{"compound": "zinc-blende ZnS", "system": "+3% (001) biaxial strain, out-of-plane dimension fixed", "method": "HSE06@PBE", "computed lowest direct bandgap [eV]": 3.020, "lab value": "unstrained ZnS (sphalerite, F-43m): band gap 3.54 eV (298 K)"}
{"compound": "SrPbZr2O6", "space_group": "Pmm2", "method": "HSE06@PBE", "computed lowest direct bandgap [eV]": 4.826}
{"compound": "orthorhombic scandium aluminum nitride ScAlN2", "space_group": "No. 33", "method": "HSEsol", "computed lowest direct bandgap [eV]": 4.397}
{"compound": "trigonal scandium gallium nitride Sc2GaN3", "space_group": "No. 164", "method": "HSE", "computed lowest direct bandgap [eV]": 3.212}
{"compound": "InAlP2", "space_group": "P-4m2", "system": "on the lattice of GaAlP2", "method": "r²SCAN", "computed lowest direct bandgap [eV]": 2.129, "lab value": "In0.5Al0.5P (zincblende random alloy, F-43m): smallest direct gap 2.6 eV (film, low-temperature optical absorption)"}
{"compound": "orthorhombic SnGeO3", "space_group": "No. 38", "method": "GW (G₀W₀@PBEsol)", "computed lowest direct bandgap [eV]": 4.225}
{"compound": "hexagonal SiGe", "space_group": "No. 187", "method": "r²SCAN", "computed lowest direct bandgap [eV]": 0.821}
{"compound": "α-rhombohedral B", "system": "-3% isotropic strain within the (0001) plane", "method": "GW (G₀W₀@PBE)", "computed lowest direct bandgap [eV]": 1.664, "lab value": "B (amorphous): smallest direct gap 1.38 eV (film, from spectral dependence of imaginary permittivity, optical constants)"}
{"compound": "trigonal aluminum gallium nitride AlGaN2", "space_group": "No. 156", "method": "GGA-PBE", "computed lowest direct bandgap [eV]": 2.712}
{"compound": "wurtzite ZnO", "space_group": "P63mc", "system": "at 4 GPa", "method": "GGA-PBEsol", "computed lowest direct bandgap [eV]": 0.757, "lab value": "ZnO (P63mc) at ambient pressure: band gap 3.2 eV (bulk)"}
{"compound": "tetragonal Sn2GeSi", "space_group": "No. 115", "system": "+1% strain applied along the [001] axis", "method": "r²SCAN", "computed lowest direct bandgap [eV]": 0.218}
{"compound": "rhombohedral GeS", "space_group": "No. 160", "method": "PW91", "computed lowest direct bandgap [eV]": 0.495, "lab value": "GeS (Pnma): smallest direct gap 1.59 eV (single crystal, 295 K, photoreflectance)"}
{"compound": "half-Heusler ZnLiP", "system": "-1.5% strain applied along the [111] axis", "method": "HSE06@PBE", "computed lowest direct bandgap [eV]": 2.576}
{"compound": "trigonal Al3AsSb2", "space_group": "No. 156", "method": "GW (G₀W₀@LDA)", "computed lowest direct bandgap [eV]": 0.768}
{"compound": "zinc-blende BP", "system": "-1.5% uniaxial deformation along [110], cell otherwise fixed", "method": "GW (G₀W₀@PBE)", "computed lowest direct bandgap [eV]": 4.104, "lab value": "BP (F-43m): smallest direct gap 4.25 eV (film, photo- and electroreflectance)"}
{"compound": "GeSi2N4", "space_group": "R3m", "system": "-1.5% uniaxial strain along [0001]", "method": "HSE03", "computed lowest direct bandgap [eV]": 3.649}
{"compound": "stishovite (SiO2)", "space_group": "No. 136", "method": "B3LYP", "computed lowest direct bandgap [eV]": 7.838, "lab value": "optical gap 8.75 eV (single crystal, 290 K, optical absorption threshold)"}
{"compound": "rutile SnO2", "space_group": "No. 136", "system": "-3% isotropic strain within the (001) plane", "method": "GGA-PBEsol", "computed lowest direct bandgap [eV]": 1.199, "lab value": "SnO2 (P42/mnm): band gap 3.5 eV (n-type electrode)"}
{"compound": "rock-salt MgSe", "method": "HSE", "computed lowest direct bandgap [eV]": 3.631, "lab value": "MgSe (zinc blende, F-43m): band gap 4.05 eV (300 K)"}
{"compound": "laurite (RuS2)", "method": "HSE", "computed lowest direct bandgap [eV]": 1.954, "lab value": "smallest direct gap 1.85 eV"}
{"compound": "fluorite-type SrCl2", "system": "at 4.5 GPa", "method": "revPBE+D3", "computed lowest direct bandgap [eV]": 6.159, "lab value": "SrCl2 (Fm-3m) at ambient pressure: band gap 7.5 eV"}
{"compound": "zinc-blende GaP", "space_group": "F-43m", "system": "at 1 GPa", "method": "GW (G₀W₀@PBEsol)", "computed lowest direct bandgap [eV]": 2.839, "lab value": "GaP (zincblende, F-43m) at ambient pressure: smallest direct gap 2.78 eV (300 K)"}
{"compound": "trigonal silver aluminum sulfide AgAlS2", "space_group": "No. 156", "system": "+1.5% strain applied along the [0001] axis", "method": "GW (G₀W₀@PBE)", "computed lowest direct bandgap [eV]": 2.733, "lab value": "unstrained AgAlS2 (I-42d): band gap 3.19 eV (single crystal, 300 K, thermoreflectance)"}
{"compound": "zinc-blende InP", "space_group": "F-43m", "system": "+2% uniaxial strain along [111]", "method": "LAK", "computed lowest direct bandgap [eV]": 1.202, "lab value": "unstrained InP (sphalerite, F-43m): band gap 1.35 eV (at Γ)"}
{"compound": "trigonal indium gallium sulfide InGaS2", "space_group": "No. 164", "system": "2D sheet, layer count 2", "method": "LDA", "computed lowest direct bandgap [eV]": 1.461}
{"compound": "Cd2SnZnO4", "space_group": "Amm2", "method": "PBE+D3(BJ)", "computed lowest direct bandgap [eV]": 1.540}
{"compound": "rock-salt KF", "method": "HSE06@PBE", "computed lowest direct bandgap [eV]": 8.446, "lab value": "band gap 11.0 eV (NaCl structure, approximate value)"}
{"compound": "rhombohedral NaNSiO", "space_group": "No. 160", "method": "GGA-PBE", "remark": "doubtful: the gap is so narrow that the bands may be crossed or inverted", "computed lowest direct bandgap [eV]": 0.102}
{"compound": "trigonal Ga3PAs2", "space_group": "No. 156", "system": "P3m1-ordered, unlike-pair fraction 33%", "method": "HSE06@PBE", "computed lowest direct bandgap [eV]": 1.449}
{"compound": "hexagonal magnesium zinc oxide MgZnO2", "space_group": "No. 187", "system": "+1% strain applied along the [1-100] axis", "method": "HSE06@PBE", "computed lowest direct bandgap [eV]": 3.818, "lab value": "MgZnO2 (alloy, P63mc): band gap 4.5 eV (film)"}
{"compound": "Mg2TiGeO6", "space_group": "R3", "system": "+1% biaxial strain in the (0001) plane", "method": "HSE", "computed lowest direct bandgap [eV]": 4.854}
{"compound": "trigonal indium gallium aluminum oxide InGaAl2O6(10-10) surface", "space_group": "No. 164", "system": "slab thickness = 8.2 Å", "method": "HSE06@PBE", "computed lowest direct bandgap [eV]": 3.399}